r2SCAN+rVV10 shifted to the HSE06 gap run on Bi1 Sc1 Te3 in R3m finished: index of refraction at 589 nm for light polarized perpendicular to the c-axis = 5.03, nc(589 nm) = 5.33
r2SCAN+rVV10 shifted to the HSE06 gap run on PdC10N2H10Cl4 in C2/m finished: 589 nm refractive index along an indicatrix axis inclined at 9° to a = 1.68, refractive index at 589 nm for light polarized along b = 2.13, refractive index at 589 nm nearly normal to the ab plane = 2.21
r2SCAN+rVV10 shifted to the HSE06 gap run on Br4 F2 Ir1 Rb2 in I4/mmm finished: index of refraction at 589 nm for light polarized perpendicular to the c-axis = 1.88, nc(589 nm) = 1.53
r2SCAN shifted to the HSE06 gap run on F6 Pd1 Pt1 in P2_1/c finished: 589 nm refractive index along an indicatrix axis inclined at 11° to a = 1.93, index of refraction at 589 nm for light polarized 44° from the c-axis = 1.95, refractive index at 589 nm for light polarized along b = 1.97
r2SCAN+rVV10 shifted to the HSE06 gap run on Cd1 Lu1 Rb1 Se3 in Cmcm finished: refractive index for 589 nm light polarised parallel to the a-axis = 2.51, refractive index at 589 nm for light polarized along b = 2.37, nc(589 nm) = 2.55
r2SCAN+rVV10 shifted to the HSE06 gap run on YCmCl6 in C2 finished: index of refraction at 589 nm for light polarized perpendicular to the ab-plane = 1.74, refractive index for 589 nm light polarised parallel to the a-axis = 1.77, refractive index at 589 nm for light polarized along b = 1.78
r2SCAN+U shifted to the HSE06 gap run on Ba2 Fe4 O11 Sm2 in Cmmm finished: refractive index for 589 nm light polarised parallel to the a-axis = 2.28, refractive index at 589 nm for light polarized along b = 2.27, nc(589 nm) = 2.30
r2SCAN+rVV10 shifted to the HSE06 gap run on C6 F8 N3 S2 in P-1 finished: 589 nm refractive index along an indicatrix axis inclined at 39° to b = 0.00, index of refraction at 589 nm for light polarized 17° from the c-axis = 1.86, 589 nm refractive index along an indicatrix axis inclined at 24° to a = 2.05
r2SCAN+rVV10 shifted to the HSE06 gap run on Cs5 F2 O4 Ta1 in Amm2 finished: refractive index for 589 nm light polarised parallel to the a-axis = 1.68, refractive index at 589 nm for light polarized along b = 1.68, nc(589 nm) = 1.67
r2SCAN+rVV10 shifted to the HSE06 gap run on I1 Pd1 Pr1 in P-3m1 finished: index of refraction at 589 nm for light polarized perpendicular to the c-axis = 2.60, nc(589 nm) = 2.52
r2SCAN+rVV10 shifted to the HSE06 gap run on In1 Rb1 S2 in I4/mcm finished: index of refraction at 589 nm for light polarized perpendicular to the c-axis = 2.18, nc(589 nm) = 2.38
r2SCAN+rVV10 shifted to the HSE06 gap run on Br2 Ca2 Cl5 Rb3 in I4/mmm finished: index of refraction at 589 nm for light polarized perpendicular to the c-axis = 1.65, nc(589 nm) = 1.67
r2SCAN shifted to the HSE06 gap run on Ba1 Cu1 O5 Tm2 in Pnma finished: refractive index for 589 nm light polarised parallel to the a-axis = 2.08, refractive index at 589 nm for light polarized along b = 2.07, nc(589 nm) = 1.97
r2SCAN shifted to the HSE06 gap run on Ba3 O9 Pu1 Ti2 in P-3m1 finished: index of refraction at 589 nm for light polarized perpendicular to the c-axis = 2.22, nc(589 nm) = 2.28
r2SCAN+rVV10 shifted to the HSE06 gap run on Be1 Hg1 Te2 in P-4m2 finished: index of refraction at 589 nm for light polarized perpendicular to the c-axis = 3.50, nc(589 nm) = 3.59
r2SCAN shifted to the HSE06 gap run on Ca2 O6 Rh1 Sr1 in P2_1/c finished: refractive index at 589 nm for light polarized along b = 3.12, 589 nm refractive index along an indicatrix axis inclined at 3° to a = 3.49, refractive index at 589 nm nearly normal to the ab plane = 3.53
r2SCAN shifted to the HSE06 gap run on TlP3O9 in Cc finished: 589 nm refractive index along an indicatrix axis inclined at 62° to a = 1.66, refractive index at 589 nm for light polarized along b = 1.67, index of refraction at 589 nm for light polarized 23° from the c-axis = 1.68
r2SCAN+rVV10 shifted to the HSE06 gap run on C22H28N2O4 in P-1 finished: index of refraction at 589 nm for light polarized 23° from the c-axis = 1.53, 589 nm refractive index along an indicatrix axis inclined at 24° to b = 1.89, 589 nm refractive index along an indicatrix axis inclined at 34° to a = 2.01
r2SCAN+rVV10 shifted to the HSE06 gap run on C10H16N2O4 in P2_1/c finished: 589 nm refractive index along an indicatrix axis inclined at 40° to a = 1.55, refractive index at 589 nm for light polarized along b = 1.66, index of refraction at 589 nm for light polarized 27° from the c-axis = 1.68
r2SCAN shifted to the HSE06 gap with spin–orbit coupling run on Cd3 Sb3 Tl2 in C2/m finished: refractive index at 589 nm for light polarized along b = 4.54, index of refraction at 589 nm for light polarized 13° from the c-axis = 4.64, 589 nm refractive index along an indicatrix axis inclined at 36° to a = 4.82
r2SCAN+rVV10 shifted to the HSE06 gap run on C12H14O4S in P2_1 finished: 589 nm refractive index along an indicatrix axis inclined at 28° to a = 1.67, refractive index at 589 nm for light polarized along b = 1.69, index of refraction at 589 nm for light polarized 31° from the c-axis = 1.83
r2SCAN+rVV10 shifted to the HSE06 gap run on C9H9N5O in P-1 finished: 589 nm refractive index along an indicatrix axis inclined at 28° to b = 1.56, 589 nm refractive index along an indicatrix axis inclined at 18° to a = 2.03, index of refraction at 589 nm for light polarized 28° from the c-axis = 2.70
r2SCAN shifted to the HSE06 gap run on Be1 N2 Sn1 in Pna2_1 finished: refractive index for 589 nm light polarised parallel to the a-axis = 2.46, refractive index at 589 nm for light polarized along b = 2.52, nc(589 nm) = 2.53
r2SCAN+U shifted to the HSE06 gap run on Mn1 O5 Sr2 Ti1 in Ima2 finished: refractive index for 589 nm light polarised parallel to the a-axis = 2.33, refractive index at 589 nm for light polarized along b = 2.16, nc(589 nm) = 2.13
r2SCAN shifted to the HSE06 gap run on O7 Sb1 Y3 in Cmcm finished: refractive index for 589 nm light polarised parallel to the a-axis = 1.95, refractive index at 589 nm for light polarized along b = 1.95, nc(589 nm) = 1.94
r2SCAN+rVV10 shifted to the HSE06 gap run on Lu2PbAt2 in P-3m1 finished: index of refraction at 589 nm for light polarized perpendicular to the c-axis = 1.90, nc(589 nm) = 3.52
r2SCAN shifted to the HSE06 gap run on Cu1 H3 Li2 in C2/c finished: refractive index at 589 nm for light polarized along b = 2.21, index of refraction at 589 nm for light polarized 21° from the c-axis = 2.30, 589 nm refractive index along an indicatrix axis inclined at 18° to a = 2.49
r2SCAN+rVV10 shifted to the HSE06 gap run on Er1 Rb1 S1 Se1 in R3m finished: index of refraction at 589 nm for light polarized perpendicular to the c-axis = 2.36, nc(589 nm) = 2.24
r2SCAN+rVV10 shifted to the HSE06 gap run on 3R-molybdenum(IV) telluride finished: index of refraction at 589 nm for light polarized perpendicular to the c-axis = 5.09, nc(589 nm) = 4.13; vs observed: MoTe2 (2H, P63/mmc): refractive index 4.84 (at 1550 nm, in the basal plane, spectroscopic ellipsometry), refractive index 3.3 (at 1550 nm, along c, spectroscopic ellipsometry)
r2SCAN shifted to the HSE06 gap run on Na6CaO4 in P63mc finished: index of refraction at 589 nm for light polarized perpendicular to the c-axis = 1.71, nc(589 nm) = 1.70
r2SCAN+rVV10 shifted to the HSE06 gap run on C22H12MnO8 in P-1 finished: 589 nm refractive index along an indicatrix axis inclined at 45° to a = 1.62, 589 nm refractive index along an indicatrix axis inclined at 44° to b = 1.91, 589 nm refractive index along an indicatrix axis inclined at 46° to b = 2.17
r2SCAN shifted to the HSE06 gap run on Ba3SrMo4O16 in P1 finished: 589 nm refractive index along an indicatrix axis inclined at 32° to b = 1.97, 589 nm refractive index along an indicatrix axis inclined at 4° to a = 2.00, index of refraction at 589 nm for light polarized 39° from the c-axis = 2.00